First-principles data

- K2CdZnF6 (space group P4/mmm): r2SCAN meta-GGA bulk modulus B 74 GPa
- Sr2Fe2P2N (space group No. 12): r2SCAN meta-GGA bulk modulus B 69 GPa
- Pt3Cu2 (space group R-3m): r2SCAN meta-GGA bulk modulus B 229 GPa
- Sc6Os7Al16 (space group No. 225): r2SCAN meta-GGA bulk modulus B 151 GPa
- W2Mo4RuIr (space group No. 47): DFT (PBEsol) bulk modulus B 310 GPa
- Sr2ScTaO6 (space group No. 123): SevenNet-0 (machine-learned potential) bulk modulus B 149 GPa
- MgTiRh (space group No. 129): r2SCAN+rVV10 bulk modulus B 103 GPa
- KMn4As3 (space group P4/mmm): r2SCAN meta-GGA bulk modulus B 34 GPa
- Zr5Pb3Si (space group No. 193): r2SCAN meta-GGA bulk modulus B 109 GPa
- LuMnO3 (space group No. 185): LAK bulk modulus B 180 GPa
- Ti2GeC MAX phase (space group No. 194): r2SCAN meta-GGA bulk modulus B 166 GPa; vs lab value: bulk modulus 211 GPa (MAX phase)
- BaCu2SnSe4 (space group Ama2): r2SCAN+rVV10 bulk modulus B 44 GPa
- TaP (space group No. 109): r2SCAN meta-GGA bulk modulus B 215 GPa; vs lab value: bulk modulus 225 GPa (synchrotron XRD in a diamond anvil cell)
- Na2Sr(SO4)2 (space group No. 166): r2SCAN meta-GGA bulk modulus B 54 GPa
- Ti5Rh (space group No. 123): DFT (PBEsol) bulk modulus B 137 GPa
- Zr3RuRh2 (space group No. 123): r2SCAN meta-GGA bulk modulus B 181 GPa
- InAlTe3 (space group No. 11): PET-OMAD-S+D3(BJ) (machine-learned potential) (remark: doubtful: it relaxed to a cell whose proportions differ from the given one's by over 8%) bulk modulus B 26 GPa
- ordered Mg0.5Zn0.5S (space group No. 122): r2SCAN meta-GGA bulk modulus B 68 GPa
- Cu2Pt4SiB2S10 (space group No. 53): r2SCAN meta-GGA bulk modulus B 104 GPa
- Pt5Bi8I3 (space group C2/m): r2SCAN+rVV10 bulk modulus B 50 GPa
- BaPr2Cu2 (space group Cmmm): r2SCAN+rVV10 bulk modulus B 21 GPa
- BaCoZnGa2 (space group No. 123): r2SCAN meta-GGA bulk modulus B 67 GPa
- TmNb2Fe9 (space group No. 166): r2SCAN meta-GGA bulk modulus B 155 GPa
- Hg3MgS2Se2 (space group No. 35): DFT (PBEsol) bulk modulus B 54 GPa
- Na2LiBa4AgTe4F4 (space group No. 115): r2SCAN+rVV10 bulk modulus B 41 GPa
- Sc3TaN4 (space group No. 65): r2SCAN meta-GGA bulk modulus B 248 GPa
- C10H12La2O16 (space group No. 14): r2SCAN+rVV10 bulk modulus B 42 GPa
- Ga2Te2Se (space group No. 44): r2SCAN+rVV10 bulk modulus B 31 GPa; vs lab value: Ga2Te2Se (defect zincblende, semi-periodic 2D vacancy structures, F-43m): bulk modulus 40.5 GPa (powder, 300 K, high-pressure X-ray diffraction in diamond anvil cell)
- GdInO3 (space group No. 62): r2SCAN meta-GGA bulk modulus B 165 GPa
- Ti4AlC2S (space group No. 187): r2SCAN meta-GGA bulk modulus B 162 GPa
- MnHfSnO6 (space group No. 102): r2SCAN+U bulk modulus B 221 GPa
- GdCu4Al8 (space group No. 139): r2SCAN meta-GGA bulk modulus B 113 GPa